Simulation summary

NaN3 (space group C2/m) was studied in r2SCAN meta-GGA, where its shear modulus equals 10.2 GPa, its Young's modulus equals 27.2 GPa, its Poisson ratio equals 0.33, its density equals 1.93 g/cm³, its hydrostatic bulk modulus equals 20.4 GPa and its universal anisotropy index equals 6.7. Measurements on NaN3 (C2/m) find a bulk modulus of 17.56 GPa (equation of state). Measurements on NaN3 (hexagonal, R-3m) find a density of 1.846 g/cm³ (293 K).
Within r2SCAN meta-GGA, orthorhombic Co2ZnB2 (space group #59) is found to have a shear modulus of 106 GPa and a Young's modulus of 273 GPa.